Calculated properties

Within r2SCAN, Nb4V2In3C3 (C2/c) is found to have a N(EF) of 0.51 per eV per atom.

Within r2SCAN, ordered Na0.5Li0.5Cl (No. 156) is found to have a theoretical direct band gap of 5.64 eV.

Within r2SCAN, ZnTeF6 (No. 148) is found to have a valence-band Fröhlich constant of 5.70 and an average longitudinal optical (LO) phonon energy of 57 meV.

Measurements on CoSO4·H2O (C2/c) find a volume of 9.82 Å³/atom (diffraction). Within r2SCAN+U, CoSO4·H2O (No. 15) is found to have a mean atomic volume of 9.8 A^3/atom.

La2Mg4PtAu (No. 38) was studied in r2SCAN, where its imaginary dielectric function ε2 (interband only) at 0.5 eV equals 56, its imaginary dielectric function ε2 (interband only) at 0.75 eV equals 42, its imaginary dielectric function ε2 (interband only) at 1 eV equals 30, its imaginary dielectric function ε2 (interband only) at 1.25 eV equals 25, its imaginary dielectric function ε2 (interband only) at 1.5 eV equals 25 and its imaginary dielectric function ε2 (interband only) at 2 eV equals 21.

Within r2SCAN, Ti3Si2 (No. 127) is found to have a (1/ρ)(dρ/dT) at 300 K of 0.41 % per K, an electrical resistivity at 77 K of 2.7 μΩ cm, a 8 nm wire resistivity at 300 K along the best of three axes of 30 μΩ cm, an electronic mean free path λ at T = 300 K weighted by contribution to the current of 4.5 nm, a Drude momentum relaxation time at 300 K of 13 fs and an electronic thermal conductivity LσT at 300 K (Wiedemann–Franz) of 23 W/(m·K).

Within r2SCAN, Li2Rh3B2 (No. 55) is found to have a free-carrier plasma frequency of 3.85 eV, an rms Fermi velocity ⟨v_F²⟩^(1/2) of 6.20 ×10⁵ m/s, a ρ·λ of 22.6 ×10⁻¹⁶ Ω m², a lowest free-carrier plasma energy of 3.54 eV, a Drude plasma energy (maximum over directions) of 4.29 eV and a product of resistivity and electron mean free path along the most favourable axis of 18.4 ×10⁻¹⁶ Ω m².

Within PBEsol, HfZr2MoN4 (P2/m) is found to have a formation enthalpy of -1.53 eV per atom.

Experimentally, CH4N2S (P21/c) at ambient pressure has a volume of 11.88 Å³/atom (diffraction). Within HSE06+D3, thiocarbamide (No. 14) (pressure: 8 GPa) is found to have a mean atomic volume of 8.9 A^3/atom.

a CaGe2 contact on F-terminated diamond(111) was studied in r2SCAN with HSE06 band edges (remark: this method failed its lab check), where its Schottky barrier height for electrons equals 1.53 eV and its Schottky barrier height for holes equals 3.77 eV.

Li2InBiCl6 (R-3) was studied in PBEsol, where its formation enthalpy equals -1.32 eV per atom.

Within r2SCAN, MnNiSi2 (No. 4) is found to have a formation enthalpy of -0.39 eV per atom.

CaTiTeO6 (No. 163) (temp. 300 K) was studied in r2SCAN, where its lattice thermal conductivity equals 7.1 W/(m·K), its isotope-pure lattice thermal conductivity (LTC) equals 7.1 W/(m·K), its κ_lat (grain size 100 nm) equals 4.9 W/(m·K), its lattice thermal diffusivity equals 3.0 mm²/s, its volumetric heat capacity at constant volume equals 2.37 MJ/(m³ K) and its heat-capacity-weighted anharmonic phonon linewidth as a percentage of frequency equals 1.7.

TlEuPS4 (Pnma) was studied in r2SCAN+rVV10, where its B/G equals 2.45, its speed of sound (longitudinal) equals 3.01 km/s, its shear wave velocity equals 1.55 km/s, its vm equals 1.74 km/s, its Debye temperature equals 178 K and its κ_min equals 0.40 W/(m·K).

Within HSE06, CaCuIrO5 (P1) is found to have a theoretical band gap of 0.50 eV.

eta-trimanganese dinitride was studied in r2SCAN+U, where its shear modulus equals 81 GPa and its E-modulus equals 201 GPa.